Simulation summary

Co<sub>3</sub>Hf<sub>2</sub>Sc (space group No. 123) was studied in r2SCAN meta-GGA, where its partial DOS of Sc 3d states at E<sub>F</sub> per eV and Sc atom equals 0.30, its partial DOS of Hf 5d states at E<sub>F</sub> per eV and Hf atom equals 0.38 and its partial DOS of Co 3d states at E<sub>F</sub> per eV and Co atom equals 0.15.
Within r2SCAN meta-GGA, Cu<sub>2</sub>Ge<sub>2</sub>LaSc (space group No. 164) is found to have a mean net atomic charge of La from Bader analysis of 1.50 e, a mean net atomic charge of Sc from Bader analysis of 1.57 e, a mean net atomic charge of Cu from Bader analysis of -0.44 e and a mean net atomic charge of Ge from Bader analysis of -1.10 e.
Experiment gives Ca2O4Si (P21/c) a volume of 12.32 Å³/atom (diffraction). K2NiF4-type Ca<sub>2</sub>O<sub>4</sub>Si (space group No. 139) was studied in DFT (PBEsol), where its volume equals 10.6 Å^3/atom.
Within r2SCAN+U shifted to the HSE06 gap, NiAu2GeO4 (space group P2/m) is found to have a n<sub>∞</sub> of 2.66, an ion-clamped dielectric constant of 7.06, an optical constant n at 589 nm of 2.89, a Δn(λ → ∞) of 0.404, a birefringence at 589 nm of 0.630 and a direct optical absorption onset E<sub>onset</sub> at 1 μm⁻¹ of 2.55 eV.